When Sr2CaAg3 in P-3m1, No. 164 is calculated with r2SCAN meta-GGA, the electrons per atom (filled shells, Ag 4d) is 9.9 and the band centre from the Fermi level (filled shells, Ag 4d) is -4.96 eV.
When Cu6SnWSe8 in F-43m, No. 216 is calculated with r²SCAN+SOC, the volume is 22.5 Å³ per atom.
When AlTa2O6 in P42/mnm is calculated with r²SCAN shifted to the HSE06 gap, the computed onset above band gap is 0.07 eV, the onset of direct absorption at 10 per μm is 1.64 eV, the direct absorption at 589 nm is 7.2 per μm and the efficiency of an ideal solar cell 0.5 μm thick by direct absorption is 28.0 %.
We ran BEEF-vdW on Zn4S2SeTe in P3m1 and found that its elastic constant C33 is 108.0 GPa, its elastic constant C44 is 21.52 GPa, its Poisson's ratio (Hill average) is 0.292, its longitudinal speed of sound in a polycrystal is 4.340 km/s, its transverse speed of sound in a polycrystal is 2.354 km/s and its elastic Debye temperature is 272.2 K.
We ran r²SCAN+U on Mn6O7F5 in P1, No. 1 and found that its mean Bader basin volume (Mn) is 7.8 Å³, its mean Bader basin volume (O) is 12.2 Å³ and its mean Bader basin volume (F) is 11.7 Å³.
When Ca3Ce2TiP6 in C2/m, No. 12 is calculated with r2SCAN meta-GGA, the field gradient Vzz (Ti) is -0.167 ×10²¹ V/m², the field gradient's asymmetry (Ti) is 0.16, the quadrupole coupling size (Ti) is 0.997 MHz and the highest NQR line (Ti) is 0.213 MHz.
We ran r²SCAN+rVV10 with HSE06 band edges on the trigonal HfS2(0001)/tetragonal InGaP2(100) [zincblende (110)] heterojunction and found that its valence offset (film less substrate) is -1.29 eV and its conduction offset (film less substrate) is -1.22 eV.
When AgIn5S8 in F-43m, No. 216 is calculated with HSE06 hybrid DFT, the computed band gap is 0.95 eV. In the lab, AgIn5S8 (Fd-3m) shows a band gap of 1.8 eV (Pt-loaded photocatalyst).
When Ag8Ga in I4/mmm, No. 139 is calculated with DFT-LDA, the volume is 16.0 Å³ per atom.
We ran r2SCAN meta-GGA on full-Heusler Fe2TaAl in Fm-3m, No. 225 and found that its rms displacement along one axis at 0 K (Fe) is 0.035 Å, its rms displacement along one axis at 0 K (Ta) is 0.025 Å and its rms displacement along one axis at 0 K (Al) is 0.044 Å.
When VHSe in P2_1/m, No. 11 is calculated with r²SCAN+rVV10, the quadrupole coupling size (H) is 0.034 MHz, the highest NQR line (H) is 0.027 MHz, the field gradient Vzz (Se) is 13.0 ×10²¹ V/m² and the field gradient's asymmetry (Se) is 0.92.
We ran r²SCAN with spin–orbit coupling on HgZnTe2 in P-4m2 (remark: The undoped crystal's own electrons and holes change the coefficient by 10 μV/K or more up to 10¹⁸ per cm³ at 600 K and up to 10¹⁹ at 900 K, and the second set's often at heavier doping and lower temperature too. Those values, of which some even have their sign reversed, hang on the gap, and on giving electrons and holes the same relaxation time. r2SCAN usually makes a gap too narrow. HSE06 gives these bands a gap of 0.67 eV) and found that its undoped Seebeck coefficient (300 K) is -391 μV/K, its undoped Seebeck coefficient (600 K) is -215 μV/K and its undoped Seebeck coefficient (900 K) is -150 μV/K.
We ran r2SCAN meta-GGA on Hg-1223 in P4/mmm, No. 123 (T/K = 300) and found that its median free path (heat carriers) is 7.3 nm, its median speed (heat carriers) is 2.4 km/s and its median lifetime (heat carriers) is 2.9 ps.
When P substituting for O (site 2 of 4) in LaVO4 in P21/c (1 in 16) is calculated with DFT-LDA, the computed gap between filled and empty levels is 0.328 eV.
When the Ga_{Al}-Cl_{O} associate in α-aluminum oxide is calculated with r2SCAN meta-GGA, the metastable transition level above valence band (+1/0) is 6.00 eV and the metastable transition level above valence band (0/-1) is 5.69 eV.
We ran WC on Y4Zn3Sn in R-3m, No. 166 and found that its density of states within about 0.2 eV of the Fermi level is 0.747 states/eV per atom.
When melt-quenched amorphous silicon zirconium barium oxynitride (Si0.66Zr0.22Ba0.12O0.481N0.933) is calculated with r²SCAN+rVV10 (remark: a learned potential made the glass), the density is 3.94 g/cm³.
When NaAg2Br2Cl in Cmc2_1, No. 36 is calculated with r²SCAN+rVV10 shifted to the HSE06 gap, the refractive index at 589 nm (along a) is 1.82, the refractive index at 589 nm (along b) is 1.85 and the refractive index at 589 nm (along c) is 1.85.
We ran HSE06 hybrid DFT on Rb2AsI5 in I4mm, No. 107 and found that its computed least direct gap is 2.77 eV, its computed band gap with spin-orbit coupling is 2.39 eV and its computed least direct gap with spin-orbit coupling is 2.57 eV.
We ran r2SCAN meta-GGA on the (10-1) surface of Si3B10C in Cm (remark: may be polar) and found that its surface energy is 2.54 J/m².
We ran r2SCAN meta-GGA on Cd2TeS in P-4m2, No. 115 and found that its electronic permittivity by r2SCAN is 6.67.
When K3LaEr2S6 in C2/m, No. 12 is calculated with HSE06 hybrid DFT (remark: 4f levels left out), the computed least direct gap is 3.68 eV.
We ran r2SCAN meta-GGA on Gd2TeO6 in P212121 and found that its bulk modulus is 137 GPa.
When the O_{F} defect in CaSnF6 in R-3, No. 148 is calculated with r²SCAN with HSE06 band edges, the unpaired electrons (charge +2) is 1, the unpaired electrons (charge +1) is 2, the unpaired electrons (charge 0) is 1 and the unpaired electrons (charge -1) is 0.00.
We ran HSE06 hybrid DFT on tetragonal palladium(II) oxide in P4_2/mmc, No. 131 and found that its volume is 12.4 Å³ per atom. In experiments on it, the volume is 12.23 Å³/atom (diffraction).
We ran r²SCAN+rVV10 on RbMgCd3Sb3 in Pmm2, No. 25 and found that its mean Bader charge (Rb) is 0.80 e, its mean Bader charge (Mg) is 1.56 e, its mean Bader charge (Cd) is 0.30 e and its mean Bader charge (Sb) is -1.08 e.
We ran r²SCAN+rVV10 on YbInBr3 in Cmcm and found that its electron mass (along a) is 0.37 m_e, its electron mass (along b) is 0.43 m_e and its electron mass (along c) is 0.50 m_e.
We ran r²SCAN shifted to the HSE06 gap on BiMg2ZrO6 in R3 and found that its refractive index at long wavelengths is 2.22, its electronic permittivity is 4.93, its refractive index at 589 nm is 2.42, its birefringence at long wavelengths is 0.115, its birefringence at 589 nm is 0.159 and its onset of direct absorption at 1 per μm is 2.56 eV.
When Zr3Co2 in C2/m is calculated with r2SCAN meta-GGA, the magnetisation is 0.060 T and the spin polarisation at Fermi level is 11 %.
We ran r²SCAN+rVV10 with HSE06 band edges on the Cl_{O} defect in C10H6N2O4 in P-1, No. 2 (Wyckoff position 2i (0.29, 0.43, 0.92)) and found that its unpaired electrons (charge +1) is 0.00 and its unpaired electrons (charge 0) is 1.
When LuFePoO6 in P-31c, No. 163 is calculated with r²SCAN with spin–orbit coupling, the magnetic anisotropy constant is 0.030 MJ/m³.
When Cu2In2Te3S in C2, No. 5 is calculated with HSE06 with spin–orbit coupling, the undoped conductivity over relaxation time (best conducting, 600 K) is 0.00081 ×10¹⁸ per Ω m s, the undoped conductivity over relaxation time (best conducting, 900 K) is 0.024 ×10¹⁸ per Ω m s, the undoped conductivity over relaxation time (second, 600 K) is 0.00072 ×10¹⁸ per Ω m s, the undoped conductivity over relaxation time (second, 900 K) is 0.021 ×10¹⁸ per Ω m s, the undoped conductivity over relaxation time (third, 600 K) is 0.00053 ×10¹⁸ per Ω m s and the undoped conductivity over relaxation time (third, 900 K) is 0.016 ×10¹⁸ per Ω m s.